Q: What does r2SCAN give for Ce3Rh2 (R-3)?
A: The E_hull is 15 meV atom⁻¹, the cohesive energy is 5.19 eV/atom, the density of states at the Fermi level is 1.56 per eV per atom, the unenhanced Sommerfeld coefficient γ is 18.35 mJ/(mol K²) and the calculated density is 8.42 g/cm3.

Q: What does r2SCAN+rVV10 give for MnTb7I12 (R-3, No. 148)?
A: The constant-volume heat capacity at 50 K is 296 J/(mol K), the constant-volume heat capacity at 100 K is 424 J/(mol K), the constant-volume heat capacity at 200 K is 478 J/(mol K), the constant-volume heat capacity at 298 K is 490 J/(mol K), the constant-volume heat capacity at 600 K is 496 J/(mol K) and the constant-volume heat capacity at 1000 K is 498 J/(mol K).

Task: estimate the r2SCAN+rVV10 result for CsPO2S (P-1).
Answer: vib. entropy (50 K) 27.5 J/(mol K), vib. entropy (100 K) 59.0 J/(mol K), vib. entropy (200 K) 105.0 J/(mol K), vib. entropy (298 K) 139.5 J/(mol K), vib. entropy (600 K) 212.0 J/(mol K) and vib. entropy (1000 K) 271.5 J/(mol K)

Task: estimate the r2SCAN result for NaSiP (Cmcm, No. 63).
Answer: E_hull 43 meV atom⁻¹, cohesive energy 3.44 eV/atom, density of states at the Fermi level 0.05 per eV per atom, unenhanced Sommerfeld coefficient γ 0.36 mJ/(mol K²) and calculated density 2.27 g/cm3

Q: What does r2SCAN give for Al5Ga6Mg (C2/m, No. 12)?
A: The E_hull is 105 meV atom⁻¹, the cohesive energy is 2.99 eV/atom, the density of states at the Fermi level is 0.36 per eV per atom, the unenhanced Sommerfeld coefficient γ is 10.1 mJ/(mol K²) and the calculated density is 4.72 g/cm3.

Task: estimate the r2SCAN+U result for Mn2BiSrO6 (Cm, No. 8).
Answer: E_hull 10 meV atom⁻¹, density of states at the Fermi level 0.11 per eV per atom, unenhanced Sommerfeld coefficient γ 2.6 mJ/(mol K²), calculated density 7.12 g/cm3 and formation energy with SOC -2.072 eV/atom

Q: What does r2SCAN give for Ag2Mg3Sc2 (C2/m, No. 12)?
A: The E_hull is 64 meV atom⁻¹, the cohesive energy is 2.81 eV/atom, the density of states at the Fermi level is 0.68 per eV per atom, the unenhanced Sommerfeld coefficient γ is 11.20 mJ/(mol K²) and the calculated density is 4.16 g/cm3.

Q: What does r2SCAN give for ZnTa2O6 (P321)?
A: The constant-volume heat capacity at 50 K is 24.3 J/(mol K), the constant-volume heat capacity at 100 K is 68.4 J/(mol K), the constant-volume heat capacity at 200 K is 135.0 J/(mol K), the constant-volume heat capacity at 298 K is 171.0 J/(mol K), the constant-volume heat capacity at 600 K is 207.0 J/(mol K) and the constant-volume heat capacity at 1000 K is 217.8 J/(mol K).

Q: What does r2SCAN give for Zr3O (R32, No. 155)?
A: The heat capacity at constant pressure (T = 300 K) is 91.2 J/(mol K), the specific heat c at room temperature is 0.315 J g⁻¹ K⁻¹ and the C_el is 1.6 J/(mol K).

Q: What does PBEsol+DMFT give for Ni4Pt (I4/m, No. 87) (-4.5% [110] uniaxial strain)?
A: The electronic heat capacity coefficient is 70.20 mJ/(mol K²).

Q: What does PBEsol+DMFT give for L12 Ir3Ti (Pm-3m, No. 221)?
A: The electronic heat capacity coefficient is 6.224 mJ/(mol K²).

Task: estimate the r2SCAN result for SrRh2H8 (Cmmm).
Answer: E_hull 69 meV atom⁻¹, cohesive energy 3.13 eV/atom, density of states at the Fermi level 0.08 per eV per atom, unenhanced Sommerfeld coefficient γ 2.0 mJ/(mol K²) and calculated density 5.64 g/cm3

Q: What does r2SCAN give for Sr2InSbO6 (P21/c)?
A: The vib. entropy (50 K) is 15 J/(mol K), the vib. entropy (100 K) is 61 J/(mol K), the vib. entropy (200 K) is 152 J/(mol K), the vib. entropy (298 K) is 226 J/(mol K), the vib. entropy (600 K) is 381 J/(mol K) and the vib. entropy (1000 K) is 503 J/(mol K).

Task: estimate the PBEsol+DMFT result for L11 CoPt.
Answer: electronic heat capacity coefficient 88.82 mJ/(mol K²)

Measurements on Sb2O4 (cervantite, Pna21) find a heat capacity of 114.6 J/(mol K) (298.15 K).
Task: estimate the r2SCAN, harmonic, at constant volume result for SbO2 (R3m, No. 160).
Answer: C_V(298 K) from r2SCAN harmonic phonons 2.30 k_B per atom

Task: estimate the r2SCAN result for Al3NiCo2Zr3 (P-62m, No. 189).
Answer: E_hull 0.0 meV atom⁻¹, cohesive energy 5.25 eV/atom, density of states at the Fermi level 0.52 per eV per atom, unenhanced Sommerfeld coefficient γ 11.07 mJ/(mol K²) and calculated density 6.23 g/cm3

Q: What does PBEsol+DMFT give for AuPd5Sb (P4/mmm, No. 123)?
A: The electronic heat capacity coefficient is 6.650 mJ/(mol K²).

Task: estimate the r2SCAN+rVV10 result for AcBr3 (P63/m, No. 176).
Answer: constant-volume heat capacity at 50 K 52.4 J/(mol K), constant-volume heat capacity at 100 K 82.8 J/(mol K), constant-volume heat capacity at 200 K 95.2 J/(mol K), constant-volume heat capacity at 298 K 97.6 J/(mol K), constant-volume heat capacity at 600 K 99.2 J/(mol K) and constant-volume heat capacity at 1000 K 99.6 J/(mol K)

Q: What does r2SCAN give for Pt6TaMg5 (Cmmm, No. 65)?
A: The E_hull is 26 meV atom⁻¹, the cohesive energy is 5.06 eV/atom, the density of states at the Fermi level is 0.32 per eV per atom, the unenhanced Sommerfeld coefficient γ is 9.1 mJ/(mol K²), the calculated density is 12.82 g/cm3 and the formation energy with SOC is -0.819 eV/atom.

Task: estimate the r2SCAN result for ZnPtMg (Cmcm, No. 63).
Answer: E_hull 35 meV atom⁻¹, cohesive energy 3.60 eV/atom, density of states at the Fermi level 0.34 per eV per atom, unenhanced Sommerfeld coefficient γ 2.40 mJ/(mol K²), calculated density 9.51 g/cm3 and formation energy with SOC -0.624 eV/atom

Experiment gives TiS (P63/mmc) a standard entropy of 13.5 cal/(mol K) (298 K).
Q: What does r2SCAN give for TiS (P-6m2)?
A: The vib. entropy (50 K) is 0.8 J/(mol K), the vib. entropy (100 K) is 6.2 J/(mol K), the vib. entropy (200 K) is 24.0 J/(mol K), the vib. entropy (298 K) is 39.6 J/(mol K), the vib. entropy (600 K) is 71.4 J/(mol K) and the vib. entropy (1000 K) is 96.2 J/(mol K).

Q: What does r2SCAN give for titanite-type CaGe2O5 (C2/c, No. 15)?
A: The constant-volume heat capacity at 50 K is 15.2 J/(mol K), the constant-volume heat capacity at 100 K is 52.8 J/(mol K), the constant-volume heat capacity at 200 K is 112.0 J/(mol K), the constant-volume heat capacity at 298 K is 144.8 J/(mol K), the constant-volume heat capacity at 600 K is 181.6 J/(mol K) and the constant-volume heat capacity at 1000 K is 192.8 J/(mol K).

Task: estimate the r2SCAN result for Al3Pd2Mg2 (C2/m, No. 12).
Answer: E_hull 0.0 meV atom⁻¹, cohesive energy 3.80 eV/atom, density of states at the Fermi level 0.26 per eV per atom, unenhanced Sommerfeld coefficient γ 4.27 mJ/(mol K²) and calculated density 4.75 g/cm3

Task: estimate the r2SCAN+rVV10, harmonic result for Rb2TeS4 (C2/m).
Answer: first phonon band gap edge ratio from r2SCAN (upper/lower, 1 when there is no gap) 1.96, r2SCAN ZPE 28.8 meV atom⁻¹ and vibrational entropy S_vib at 298 K (r2SCAN) 275.1 J/(mol K)

Task: estimate the r2SCAN result for CuPd6Mo (P4/mmm, No. 123).
Answer: E_hull 2 meV atom⁻¹, cohesive energy 4.36 eV/atom, density of states at the Fermi level 0.54 per eV per atom, unenhanced Sommerfeld coefficient γ 10.08 mJ/(mol K²) and calculated density 11.42 g/cm3

In the lab, ZnO (Fm-3m) shows a linear thermal expansion coefficient of 15.9 10⁻⁶/K (nanostructure, 298 K, X-ray powder diffraction). In the lab, ZnO (P63mc) shows a standard entropy of 44 J/(mol K) (298 K). In the lab, ZnO (wurtzite, P63mc) shows a heat capacity of 40.2 J/(mol K) (298 K). In the lab, ZnO (zincite, P63mc) shows a Grüneisen parameter of 0.814 (298 K).
Q: What does LDA give for rock-salt ZnO (Fm-3m)?
A: The average linear CTE at room temperature is 12.51 10⁻⁶/K, the Gruneisen gamma at room temperature is 2.082, the C_p at room temperature is 43.58 J/(mol K) and the absolute entropy at 298.15 K is 46.42 J/(mol K).

Q: What does r2SCAN give for IrCoCrV (Pmmm, No. 47)?
A: The E_hull is 128 meV atom⁻¹, the cohesive energy is 5.18 eV/atom, the density of states at the Fermi level is 0.68 per eV per atom, the unenhanced Sommerfeld coefficient γ is 6.44 mJ/(mol K²), the calculated density is 11.4 g/cm3 and the formation energy with SOC is -0.177 eV/atom.

Q: What does r2SCAN+rVV10 give for CdHgPo2 (R3m, No. 160)?
A: The E_hull is 16 meV atom⁻¹, the cohesive energy is 1.90 eV/atom, the density of states at the Fermi level is 0.01 per eV per atom, the unenhanced Sommerfeld coefficient γ is 0.08 mJ/(mol K²), the calculated density is 8.01 g/cm3 and the formation energy with SOC is -0.112 eV/atom.

Q: What does PBEsol+DMFT give for SnCo7 (Fm-3m, No. 225)?
A: The electronic heat capacity coefficient is 121.92 mJ/(mol K²).

Q: What does r2SCAN give for Hf3Cu4Ge4 (Immm)?
A: The E_hull is 46 meV atom⁻¹, the cohesive energy is 4.97 eV/atom, the density of states at the Fermi level is 0.40 per eV per atom, the unenhanced Sommerfeld coefficient γ is 10.4 mJ/(mol K²), the calculated density is 10.59 g/cm3 and the formation energy with SOC is -0.403 eV/atom.

Task: estimate the PBEsol+DMFT result for BaNi2P2 (I4/mmm) (+1.2% biaxial strain in the (001) plane).
Answer: electronic heat capacity coefficient 8.955 mJ/(mol K²)

Q: What does r2SCAN give for Zn2Pt3Rh3 (Pmmm, No. 47)?
A: The E_hull is 59 meV atom⁻¹, the cohesive energy is 4.81 eV/atom, the density of states at the Fermi level is 0.70 per eV per atom, the unenhanced Sommerfeld coefficient γ is 13.20 mJ/(mol K²), the calculated density is 14.96 g/cm3 and the formation energy with SOC is -0.264 eV/atom.